Crystal & Symmetry & System & experiment & Method & Remark & Result \\
\hline
CsAu$_3$Te$_2$ & P$\bar{3}$m1 & - & - & r²SCAN+rVV10 & - & mean electron mass 0.28 electron masses \\
HoAu & Cmcm & - & - & DFT (PBE) & - & bulk modulus 85 GPa \\
Cs$_2$RbBiCl$_6$ & P2$_1$/c & - & - & r²SCAN+rVV10 & - & bulk modulus 16 GPa \\
Ga3AlN4 & P3m1 & +3.6% shear strain between [0001] and [1-100] & Al0.25Ga0.75N (alloy, amorphous): optical gap = 4.1 eV (film, from transmission cutoff near 300 nm, UV-visible transmission) & PBE0@PBE & - & calculated band gap 4.09 eV \\
ScAlN$_2$ & R$\bar{3}$m & biaxially strained by +0.8% in the (0001) plane & - & DFT (PBEsol) & - & lowest optical phonon at the zone centre (negative if imaginary) 213.4 cm⁻¹; mean lattice thermal conductivity at 300 K 22.99 W/(m K); lattice thermal conductivity across the c axis at 300 K 22.73 W/(m K); lattice thermal conductivity along the c axis at 300 K 23.51 W/(m K); mean lattice thermal conductivity at 300 K with a single isotope of each element 22.99 W/(m K) \\
Na$_3$YLu$_2$S$_6$ & C2/m & - & - & HSE06@PBE & - & calculated band gap 3.30 eV \\
CsRbS & Pnma & - & - & r²SCAN+rVV10 & - & energy of formation -1.27 eV per atom \\
BAlP$_2$ & R3m & - & - & DFT (PBEsol) & - & lowest optical phonon at the zone centre (negative if imaginary) 129.7 cm⁻¹; mean electronic relative permittivity 9.942; long-wavelength refractive index (mean over directions) 3.153 \\
delafossite LaCuO2 & R-3m & at 16 GPa & LaCuO2 (R-3m) at ambient pressure: a = 3.83, c = 17.1 Å (diffraction) & r2SCAN meta-GGA & - & lattice constant a 3.674 Å; lattice constant c 16.53 Å; density 6.047 g/cm³; mean distance to the nearest neighbour 1.902 Å; shortest distance from O to its first shell of neighbours 1.755 Å; longest distance from O to its first shell of neighbours 1.755 Å \\
TlBeF$_3$ & P2$_1$/m & - & - & r²SCAN+rVV10 & - & volume 15.3 Å³ per atom \\
LiFeP & P4/nmm & - & - & r2SCAN meta-GGA & - & net moment 0.00 μB per atom \\
fluorite-type LuH2 & Fm-3m & +1.5% biaxial strain in the (001) plane & unstrained LuH2 (Fm-3m): highest zone-centre phonon = 1200 cm⁻¹ (powder, Raman spectroscopy) & vdW-DF-cx & without LO-TO splitting & top optical phonon 1214 cm⁻¹ \\
Zr2MnFe3 & R-3m & - & - & r2SCAN meta-GGA & - & energy of formation -0.19 eV per atom \\
RbNaCu$_2$O$_4$ & Cmmm & - & - & r²SCAN+rVV10 & - & shear modulus 26 GPa; Young's modulus 66 GPa \\
MnTaP$_2$ & P$\bar{3}$m1 & - & - & PW91 & - & net moment 0.48 μB per atom \\
I-Cu2WS4 & I-42m & - & - & r²SCAN+rVV10 & - & density 4.96 g/cm³; energy above competing phases 39 meV/atom; cohesive energy 4.66 eV/atom \\
ZnCN2 & R3m & - & - & r2SCAN meta-GGA & - & highest zone-centre line's slope with pressure 9.38 cm⁻¹ per GPa; highest zone-centre line's Grüneisen parameter 0.38; highest Raman-active line's slope with pressure 9.38 cm⁻¹ per GPa; least Grüneisen parameter of a zone-centre line above 50 cm⁻¹ -3.02; bulk modulus under hydrostatic pressure 88 GPa; highest vibration at Γ, without the longitudinal shift 2160 cm⁻¹ \\
H$_2$N–Si–O–Si(NH)–H dimer under +1.5% strain & - & - & - & r²SCAN ΔSCF with a full core hole & - & O 1s shift -0.58 eV; Si 2p shift of the left atom 1.40 eV; Si 2p shift of the right atom 1.52 eV \\
LaOs2Ge7 & Cmmm & - & - & r2SCAN meta-GGA & - & energy of formation -0.14 eV per atom \\
Tl$_2$ZrTeO$_6$ & Fm$\bar{3}$m & - & - & r2SCAN meta-GGA & - & energy of formation -1.74 eV per atom \\
CsLaS$_2$ & R$\bar{3}$m & - & - & r²SCAN+rVV10 & - & density 4.32 g/cm³; energy above competing phases -128 meV/atom; cohesive energy 4.98 eV/atom \\
Na8Fe2O7 & R-3 & - & - & r2SCAN meta-GGA & - & density 2.41 g/cm³; cohesive energy 3.71 eV/atom \\
tetragonal tungstia & P4/ncc & - & volume = 13.74 Å³/atom (diffraction) & r2SCAN meta-GGA & - & volume 13.5 Å³ per atom \\
SnBiPo & P4/nmm & wavelength: 250, thickness: 10 & - & r²SCAN, from the optical spectrum & - & plasma energy of the free electrons 6.63 eV \\